r2SCAN+U gives PtCrSbO6 [P42nm] an AFM ordering temperature (TN) of 5.6 K, a T_MFA of 8.9 K, a Weiss temperature θW of -11 K, a magnon bandwidth of 2.1 meV, a maximum spin-wave velocity of 0.73 km/s and a minimum spin-wave velocity of 0.54 km/s.
r2SCAN+U gives MnNbO4 [C2/m] an AFM ordering temperature (TN) of 54 K, a T_MFA of 119 K, a Weiss temperature θW of 102 K, a magnon bandwidth of 30 meV, a maximum spin-wave velocity of 2.3 km/s and a minimum spin-wave velocity of 0.61 km/s. Experiment gives MnNbO4 (rutile, P42/mnm) a Curie-Weiss temperature of -60 K (fit 78 to 295 K, magnetic susceptibility).
r²SCAN gives TiVGeN [P-3m1] (remark: With all its spins parallel, the crystal lies 9.7 meV per spin above this order in r2SCAN, which is far less than in the model. So its spins don't follow the model, and none of these values can be relied on) an AFM ordering temperature (TN) of 192 K, a T_MFA of 374 K, a Weiss temperature θW of -399 K, a magnon bandwidth of 220 meV and a maximum spin-wave velocity of 59 km/s.
r²SCAN gives VGa [P4/mmm] (remark: The state that began with all its spins parallel has lost its moments, and lies 93 meV per spin above this order in r2SCAN, which is far less than parallel spins do in the model. So its spins don't follow the model, and none of these values can be relied on) an AFM ordering temperature (TN) of 1590 K, a T_MFA of 2080 K, a Weiss temperature θW of -1540 K and a magnon bandwidth of 669 meV.
r2SCAN+U gives FeIF3 [P21/c] an AFM ordering temperature (TN) of 89 K, a T_MFA of 231 K, a Weiss temperature θW of -238 K, a magnon bandwidth of 24 meV, a maximum spin-wave velocity of 10 km/s and a minimum spin-wave velocity of 4.1 km/s.
r2SCAN+U gives Mn3VO6 [Cmc21] an AFM ordering temperature (TN) of 24 K, a T_MFA of 70 K, a Weiss temperature θW of -95 K, a magnon bandwidth of 8.9 meV, a maximum spin-wave velocity of 1.4 km/s and a minimum spin-wave velocity of 0.85 km/s.
r2SCAN+U predicts that BiCo2BP2O10 [P21/m] has an AFM ordering temperature (TN) of 8.0 K, a T_MFA of 12 K, a Weiss temperature θW of -1.9 K, a magnon bandwidth of 2.8 meV, a maximum spin-wave velocity of 0.81 km/s and a minimum spin-wave velocity of 0.45 km/s.
r²SCAN predicts that Gd2SnS5 [Pbam] has an AFM ordering temperature (TN) of 16 K, a T_MFA of 21 K, a Weiss temperature θW of -14 K, a magnon bandwidth of 1.7 meV, a maximum spin-wave velocity of 0.74 km/s and a minimum spin-wave velocity of 0.47 km/s.
r2SCAN+U gives BaNi2V2O8 [R-3] an AFM ordering temperature (TN) of 30 K, a T_MFA of 89 K, a Weiss temperature θW of -96 K, a magnon bandwidth of 23 meV, a maximum spin-wave velocity of 6.7 km/s and a minimum spin-wave velocity of 0.41 km/s. In experiments on it, the Néel temperature is 48 K (for Ni, of the Ni moments, on a single crystal).
r²SCAN gives La2FeN3 [Immm] an AFM ordering temperature (TN) of 162 K, a T_MFA of 545 K, a Weiss temperature θW of -436 K, a magnon bandwidth of 105 meV and a maximum spin-wave velocity of 57 km/s.
r2SCAN+U gives BaCo2(PO4)2 [P21/c] an AFM ordering temperature (TN) of 9.2 K, a T_MFA of 22 K and a Weiss temperature θW of -25 K. As measured, BaCo2(PO4)2 (trigonal BaMg2(AsO4)2 type, R-3) has a Néel temperature of 3.8 K (polycrystal, helical structure, coexisting with collinear antiferromagnetic one).
r²SCAN predicts that V2CS [R-3m] (remark: The state that began with all its spins parallel has lost its moments, and lies 20 meV per spin above this order in r2SCAN, which is far less than parallel spins do in the model. So its spins don't follow the model, and none of these values can be relied on) has an AFM ordering temperature (TN) of 341 K, a T_MFA of 411 K and a magnon bandwidth of 365 meV.